Simulation summary

## iron boride Fe₇B₃ (space group P6₃mc, #186)
PBEsol results
G: 102 GPa
Young's modulus: 268 GPa

## Y₂HfIr₄Ga₃ intermetallic (space group P4̄m2, #115)
r²SCAN results
G: 28.9 GPa
Young's modulus: 81.5 GPa
Poisson's ratio (μ): 0.41
volumetric mass density: 11.8 g/cc
bulk modulus: 144 GPa

## Ba₂SiTe₄ (space group P2₁/m, #11)
r²SCAN+rVV10 results
G: 11.9 GPa
Young's modulus: 31.1 GPa
Poisson's ratio (μ): 0.30
volumetric mass density: 5.20 g/cc
bulk modulus: 25.9 GPa
universal elastic anisotropy index: 2.8
measured: density = 5.22 g/cm³ (monoclinic)

## Zr₃Pt₃In₂Al intermetallic (space group Amm2, #38)
r²SCAN results
G: 70.2 GPa
Young's modulus: 182 GPa
Poisson's ratio (μ): 0.30
volumetric mass density: 10.8 g/cc
bulk modulus: 150 GPa
universal elastic anisotropy index: 0.40

## BaGaGeH (space group P3m1)
r²SCAN results
G: 39.5 GPa
Young's modulus: 93.5 GPa
Poisson's ratio (μ): 0.18
volumetric mass density: 5.48 g/cc
bulk modulus: 47.9 GPa
universal elastic anisotropy index: 0.95

## titanium aluminum oxide Ti₃AlO (space group Cmcm, #63)
r²SCAN results
G: 87.8 GPa
Young's modulus: 222 GPa
Poisson's ratio (μ): 0.26
volumetric mass density: 4.52 g/cc
bulk modulus: 154 GPa
universal elastic anisotropy index: 0.45

## WRuOs (space group Ama2)
r²SCAN results
G: 168 GPa
Young's modulus: 436 GPa

## AgNiF5 (space group C2/c)
r²SCAN+U results
G: 20.5 GPa
Young's modulus: 53.0 GPa
Poisson's ratio (μ): 0.29
volumetric mass density: 4.71 g/cc
bulk modulus: 42.4 GPa
universal elastic anisotropy index: 12

## FeB-type YPt
r²SCAN results
G: 36 GPa
Young's modulus: 96 GPa

## Pt₄CuAl₃ intermetallic (space group I4/mmm, #139)
r²SCAN results
G: 88.3 GPa
Young's modulus: 232 GPa
Poisson's ratio (μ): 0.32
volumetric mass density: 13.7 g/cc
bulk modulus: 210 GPa
universal elastic anisotropy index: 0.39

## La₂Mn₂O₃Se₂ (space group I4/mmm, #139)
r²SCAN results
G: 45 GPa
Young's modulus: 114 GPa

## chromium(II) orthosilicate (space group Fddd, #70)
r²SCAN+U results
G: 67.2 GPa
Young's modulus: 169 GPa
Poisson's ratio (μ): 0.26
volumetric mass density: 4.23 g/cc
bulk modulus: 90.0 GPa
universal elastic anisotropy index: 2.1
measured: bulk modulus = 93.7 GPa (single crystal, high-pressure single-crystal X-ray diffraction to 9.22 GPa)